Task: estimate the hybrid DFT (HSE06) result for magnesium lanthanum nickel phosphide (MgLaNi2P2) in P-3m1, no. 164 (-1% biaxial strain parallel to (11-20)).
Answer: lowest optical phonon at the zone centre (negative if imaginary) 119.7 cm⁻¹

Task: estimate the DFT (r2SCAN) result for intermetallic Ni3Zn in Pm-3m, no. 221.
Answer: nearest neighbours (Ni–Ni) 2.50 Å and nearest neighbours (Ni–Zn) 2.50 Å

Task: estimate the EAM (force field) result for intermetallic TiCuAl4 in P4/mmm, no. 123 (remark: doubtful: it relaxed to a cell whose proportions differ from the given one's by over 8%).
Answer: lowest optical phonon at the zone centre (negative if imaginary) 83.39 cm⁻¹

Task: estimate the DFT (r2SCAN) result for Zr6O in P-31m.
Answer: mean Bader charge (Zr) 0.25 e and mean Bader charge (O) -1.50 e

Q: What does DFT (r2SCAN) give for lutetium scandium antimonide (LuScSb2) in R-3m, no. 166?
A: The shear modulus is 42 GPa and the Young's modulus is 106 GPa.

Task: estimate the DFT (r2SCAN) result for Cu2MnSnSe2S2 in C2, no. 5 (at a temperature of 300 K).
Answer: cubic forces at classical thermal displacements percent of harmonic 23, four phonon percent of heat carrying phonons scattering 16 and tunnelling percent of conductivity 2

Q: What does r2SCAN+rVV10 give for FeAsF6 in R-3 (remark: not the ground state)?
A: The magnetic moment is 0.6 μB per atom.

Measurements on CuGaO2 (R-3m) at ambient pressure find a band gap of 2.55 eV (powder, optical absorption).
Task: estimate the hybrid DFT (HSE06) result for delafossite copper(I) gallium oxide (at p = 10 GPa).
Answer: calculated band gap 2.7 eV